Calculated properties

Task: estimate the r2SCAN+U result for Na2InPuI6 (R3).
Answer: electrons per atom (filled shells, I 5p) 5.4 and band centre from the valence band top (filled shells, I 5p) -1.89 eV

Task: estimate the r²SCAN result for the (11-21) surface of UPd2Al3 (P6/mmm).
Answer: work function 4.05 eV

Q: What does r²SCAN give for ZrS2 (P2_1/m) (at 600 K)?
A: The frequency below which heat is carried (50%) is 72 cm-1 and the frequency below which heat is carried (90%) is 168 cm-1.

Task: estimate the r²SCAN result for TiTaMnNi (F-43m) (on the lattice of TiTaMnIr) (remark: without LO-TO splitting).
Answer: top optical phonon 244 cm-1

Q: What does r²SCAN give for MgNiBi (P4/nmm)?
A: The volume is 19.7 Å³/atom.

Experimentally, VAu4 (I4/m) has an ordered moment of 1 μB (for V, pulsed-field magnetization).
Q: What does r²SCAN give for VAu4 (I4/m)?
A: The largest spin moment within a sphere is 2.39 μB.

Task: estimate the r2SCAN+rVV10 result for Zr5Si3(0001) grown on Ge2As2Te5(0001) (remark: this method failed a lab check: work of separation).
Answer: work of separation 2.59 J/m²

Q: What does r²SCAN give for HfPd14In (P4/mmm)?
A: The mean Bader charge (Hf) is 1.88 e, the mean Bader charge (Pd) is -0.20 e and the mean Bader charge (In) is 0.89 e.

Q: What does r²SCAN give for ScHf2VC4 (P2/m)?
A: The mean distance from the V site to its 6 nearest neighbours is 2.194 Å.

Task: estimate the r2SCAN+rVV10 result for C10H7F3O3 (P-1).
Answer: electron mass (at 2° from [1−10]) 3.8 m_e and electron mass (at 19° from [110]) 6.2 m_e

Q: What does r²SCAN give for Sr2Nb2O7 (C2/m)?
A: The isochoric specific heat at 298 K is 0.453 J/(g K).

Task: estimate the HSE06 result for N on P's site next to P on In's site in zinc-blende InP (F-43m).
Answer: metastable transition level above valence band (+2/+1) 0.79 eV, metastable transition level below conduction band (+2/+1) 0.56 eV, metastable transition level above valence band (+1/0) 0.47 eV and metastable transition level below conduction band (+1/0) 0.88 eV

Task: estimate the r²SCAN result for NaCa2PuF8 (I4/mmm).
Answer: volume 13.9 Å³/atom

Task: estimate the r²SCAN result for LaMoFe11 (Imm2).
Answer: field gradient Vzz (La) 8.85 ×10²¹ V/m², field gradient's asymmetry (La) 0.43, quadrupole coupling size (La) 44.1 MHz, highest NQR line (La) 9.27 MHz, field gradient Vzz (Mo) 7.47 ×10²¹ V/m² and field gradient's asymmetry (Mo) 0.73

Q: What does r²SCAN give for TiS (P63/mmc) (at 300 K) (remark: metallic, and in good metals electrons carry most of the heat; the lattice part leaves out scattering by electrons, so may be too high)?
A: The electronic thermal conductivity by Wiedemann Franz at 300 K is 14 W/(m K), the lattice thermal conductivity within one 100 nm grain (a) is 12 W/(m K), the lattice thermal conductivity within one 100 nm grain (b) is 12 W/(m K) and the lattice thermal conductivity within one 100 nm grain (c) is 21 W/(m K).

Q: What does r²SCAN give for ZnSeO4·H2O (C2/c)?
A: The nearest neighbours (H–O) is 0.99 Å, the nearest neighbours (Se–O) is 1.64 Å and the nearest neighbours (Zn–O) is 2.04 Å.